Simulation summary

DFT (r2SCAN) predicts that MnPt5 (C2/m) has a largest sphere-integrated spin magnetisation of 4.09 μ_B.
r²SCAN+U gives schafarzikite-type MnSb2O4 a largest sphere-integrated spin magnetisation of 4.21 μ_B and an energy of the lowest competing magnetic order relative to the lowest altermagnetic order of -18 meV per magnetic atom. In experiments on it, the ordered moment is 4.32 μB (for Mn, at 5 K, by neutron diffraction, on a powder).
DFT (r2SCAN) gives Cr2CoC (Pnma) a largest sphere-integrated spin magnetisation of 2.11 μ_B, a mean spin-splitting energy over the uppermost 1 eV of the occupied bands of 0.033 eV, a mean spin-splitting energy over the first 1 eV of the unoccupied bands of 0.049 eV and an energy of the lowest competing magnetic order relative to the lowest altermagnetic order of 66 meV per magnetic atom.
DFT (r2SCAN) predicts that Hf2Zr6Fe (P-62m) has a largest sphere-integrated spin magnetisation of 1.40 μ_B.
DFT (r2SCAN) gives MnRu2 (C2/m) a largest sphere-integrated spin magnetisation of 3.42 μ_B.
DFT (r2SCAN) gives CmPt2 (Fd-3m) a largest sphere-integrated spin magnetisation of 6.87 μ_B.
r²SCAN+U predicts that Cr8O21 (P-1) has a largest sphere-integrated spin magnetisation of 2.27 μ_B.
r²SCAN+U predicts that PbCo(SeO3)2 (Pna21) has a largest sphere-integrated spin magnetisation of 2.60 μ_B, a mean spin-splitting energy over the uppermost 1 eV of the occupied bands of 0.010 eV, a mean spin-splitting energy over the first 1 eV of the unoccupied bands of 0.010 eV and an energy of the lowest competing magnetic order relative to the lowest altermagnetic order of 0.2 meV per magnetic atom.